According to HSE06, AgCuZnSnSe4 [I-4] has a computed energy band gap of 0.8 eV. When AgCuZnSnSe4 (alloy, I-4) is measured, the band gap is 1.12 eV (film). At the r2SCAN level, Sr4AgF10(01-18) surface [R-3m] (F-terminated, with F and Sr beneath and, on the other side, F-terminated, with Sr beneath) shows an average surface energy of the two slab faces of 0.45 J/m2 and an azimuthally averaged mean surface stress (tensile > 0) of 1.1 N/m. According to r2SCAN, U2SbN2 [I4/mmm] has a number of electrons in occupied 6d states per U atom of 2.0, an occupied U 6d band center relative to the Fermi level of -4.05 eV, a number of electrons in occupied 5f states per U atom of 2.8, an occupied U 5f band center relative to the Fermi level of -1.35 eV, a number of electrons in occupied 5s states per Sb atom of 1.5 and an occupied Sb 5s band center relative to the Fermi level of -9.12 eV. According to r2SCAN, TbB3O6 [Pbcn] has a highest lattice vibrational frequency of 1549 cm-1, a mean phonon frequency of 610 cm-1, a first-moment Debye temperature of 1170 K, a maximum phonon gap width Δω_max of 45 cm-1, a vibrational zero-point energy of 113.4 meV/atom and a specific heat c_v at 298 K of 0.487 kJ/(kg K). At the SCAN+rVV10 level, orthorhombic Bi2Se3 [Pnma] shows a computed energy band gap of 1.1 eV. As measured, Bi2Se3 (phase not stated) has a band gap of 0.3 eV (approximate value). At the r2SCAN + spin-orbit coupling level, BeSiP2 [I-42d] shows an intrinsic σ/τ at 900 K of 0.0021 ×10¹⁸ per Ω m s. At the r2SCAN+rVV10 with HSE06 band edges level, anti-K2NiF4-type Ca4P2O(001) covered by orthorhombic TiSi(210) (remark: this method failed a lab check: a barrier's change between two metals on one substrate) shows an n-type SBH of 0.54 eV and a p-type SBH of 1.49 eV. At the r2SCAN+U level, CuMgSi2O6 [C2/c] shows an average Bader charge of Cu of 1.32 e, an average Bader charge of Mg of 1.78 e, an average Bader charge of Si of 3.32 e and an average Bader charge of O of -1.62 e. According to HSE06, substitutional C on the Sb site in InGa2Sb3 [Cc] (site 4a at 0.37 0.41 0.11) has an acceptor level (0/−) above E_v of 0.01 eV and an acceptor level (0/−) below E_c of 0.63 eV. At the r2SCAN+rVV10 level, Y4GeTe4 [C2/m] shows an elastic modulus c46 of -4.6 GPa. At the r2SCAN level, La8Al2Sn [Immm] shows an average interband ε₂ between 800 and 2500 nm of 49. According to r2SCAN, Na2In2SiS6 [Cc] has a VB1–VB2 splitting of 0.00 eV.